[r2SCAN+D4] LiSc(CN2)2 (C2/m): mass per unit volume = 2.45 g/cm3, energy relative to the most stable decomposition products = -21 meV atom⁻¹
[GGA-PBEsol] ordered KBr0.25Cl0.75 (Pm-3m, no. 221): direction-averaged hole mass m_h (harmonic mean) = 1.466 m_e, Voigt–Reuss–Hill shear modulus = 9.40 GPa, Young's modulus E in the Hill approximation = 23.94 GPa, highest phonon frequency at q = 0 for the cell used in the calculation = 152.7 cm-1, mixing energy relative to KCl and KBr in the Fm-3m structure = 7.419 meV atom⁻¹, Poisson's ratio (Voigt–Reuss–Hill average) = 0.273
[r²SCAN] Fe3InN (Pm-3m): magnetic moment per atom = 0.0 μB per atom
[PBE0@PBE] ordered In1.5Al0.5O3 (Cm, no. 8), at 4 GPa: calculated lowest direct band-gap energy E_dir = 3.957 eV
[GGA-PBE] BaOs2Si2 (I4/mmm, no. 139): mass per unit volume = 9.29 g/cm3, energy relative to the most stable decomposition products = -61 meV atom⁻¹, cohesive energy E_c = 5.95 eV per atom, DOS(E_F) = 0.46 per eV per atom
[r²SCAN] Zr3Ru (P4/mmm, no. 123): mass per unit volume = 7.73 g/cm3, energy relative to the most stable decomposition products = 43 meV atom⁻¹, cohesive energy E_c = 6.16 eV per atom, DOS(E_F) = 0.87 per eV per atom
[LDA] ZnO (F-43m), -1.2% uniaxial strain along [110]: average volume per atom = 11 Å3/atom; vs lab value: unstrained ZnO (P63mc): volume = 11.90 Å³/atom (293 K, diffraction)
[HSE06] AgIO3 (P212121, no. 19): calculated smallest valence-to-conduction band separation at the same k-point = 4.16 eV; vs lab value: AgIO3 (Pca21): band gap = 3.4 eV (approximate value)
[PET-MAD, anharmonic (SCPH), on a structure that the potential relaxed and DFT didn't] RbMgSb (P4/nmm, no. 129), temperature: 300: lowest static phonon frequency in the supercell at 300 K (SCPH, machine-learned potential) = 24 cm-1, static ω of the softest cell-doubling phonon (T = 300 K, SCPH, ML potential) = 24 cm-1, degree of anharmonicity σ at 300 K from SCPH with a machine-learning potential = 0.23, MLIP-based SCPH lattice vibrational free energy at 300 K = -50.6 meV atom⁻¹, lowest temperature of dynamical stability from SCPH with an MLIP = 0.0 K
[r2SCAN+rVV10] Cu2PdI4 (I4/m, no. 87): mass per unit volume = 5.78 g/cm3, cohesive energy E_c = 2.81 eV per atom
[LDA] LaAl2Pb2 (P-3m1, no. 164): calculated bandgap energy = 0.0 eV
[PBEsol, at 300 K with vibrations] K6Ba3P4 (R3m, no. 160): V(300 K) from PBEsol including phonons = 32.74 Å3/atom
[HSE06] fergusonite LuNbO4 (C2/c): magnetic moment per atom = 0.0 μB per atom
[GGA-PBEsol] AlBP2 (P3m1), +0.5% biaxial strain in the (11-20) plane: Voigt–Reuss–Hill shear modulus = 71.81 GPa, Young's modulus E in the Hill approximation = 175.4 GPa, strain energy E_s = 0.661 meV atom⁻¹, average in-plane stress (tensile positive) = 1.362 GPa, Poisson's ratio (Voigt–Reuss–Hill average) = 0.221
[r²SCAN] RaTi2As2O (P4/mmm, no. 123): magnetic moment per atom = 0.0 μB per atom
[HSE06@PBE] K2AgBiCl6 (Fm-3m, no. 225): calculated bandgap energy = 2.8 eV
[PET-MAD-S 1.6 (machine-learned potential)] ordered Hf0.5Zr0.5WN2 (I-4m2, no. 119) (remark: without LO-TO splitting): highest-frequency Γ mode without LO–TO splitting = 490 cm-1
[r2SCAN+U fit to orders] SrMnTc2O6 (R3, no. 146), transition: Curie: Curie temperature T_C in the mean-field approximation (energy-mapping method) = 1016 K
[HSE06@PBE] wurtzite AlSb(11-20) surface (P63mc, no. 186), 13.0 Å film: calculated bandgap energy = 1.6 eV; vs lab value: bulk AlSb (phase not stated): band gap = 1.6 eV (indirect, conduction minimum near X)
[LDA+SOC] hcp Re, +3% biaxial strain in the (10-10) plane, other dimensions held: DOS within ~0.2 eV of E_F = 0.779 states/eV per atom
[PBEsol+U+V] TiCl2F (Immm, no. 71), element: Ti: average U value from linear response theory = 4.77 eV, linear-response inter-site V averaged over the ligands = 0.64 eV, d-state share of the valence band edge calculated with PBEsol+U+V = 57 %
[r2SCAN with spin-orbit coupling] Bi2Ge3Te6 (R3m, no. 160): energy gap from the r2SCAN meta-GGA with spin-orbit interaction = 0.00 eV; vs lab value: Bi2Ge3Te6 (R-3m): band gap = 0.24 eV (0 K)
[HSEsol] MoSeTe (P63mc, no. 186): calculated lowest direct band-gap energy E_dir = 1.753 eV
[GGA-PBEsol] Ti2NbCN2 (P3m1, no. 156) (remark: without LO-TO splitting): highest-frequency Γ mode without LO–TO splitting = 664 cm-1
[r²SCAN] Sr2PdH4 (Cmc21, no. 36): mass per unit volume = 4.33 g/cm3, energy relative to the most stable decomposition products = 91 meV atom⁻¹, cohesive energy E_c = 2.98 eV per atom
[GGA-PBEsol] Nb4CN2 (I4/mmm): average volume per atom = 12 Å3/atom
[r2SCAN, of the electrons alone] BiCuSe2 (R-3m): n = 5.213, linear birefringence = 0.183
[GGA-PBEsol] CsCl-type CsBr: mass per unit volume = 4.646 g/cm3, mean NN distance = 3.669 angstrom, a-axis lattice constant = 4.237 angstrom, mean Br-site bond distance (CN = 8) = 3.669 angstrom; vs lab value: density = 4.44 g/cm³ (Tl-activated scintillator), a = 4.286 Å (CsCl type, 298 K)
[GGA-PBEsol] NaInSe2 (R-3m, no. 166), on the lattice of NaInS2: mean NN distance = 2.719 angstrom, mean Se-site bond distance (CN = 6) = 2.752 angstrom
[GGA-PBE] Sr3GeO (Pnma): mass per unit volume = 4.44 g/cm3, energy relative to the most stable decomposition products = -9 meV atom⁻¹, cohesive energy E_c = 3.76 eV per atom
[GGA-PBE] ordered Na0.5Li0.5Ta0.5Nb0.5O3 (R3, no. 146), Ni(Li) center, 1 in 4: a-axis lattice constant = 5.388 angstrom, c-axis lattice parameter = 13.96 angstrom, mean dopant-site bond length (CN = 6) = 2.200 angstrom, volume change per atom = 0.065 %
[r²SCAN] AgSb (P3m1): average volume per atom = 23 Å3/atom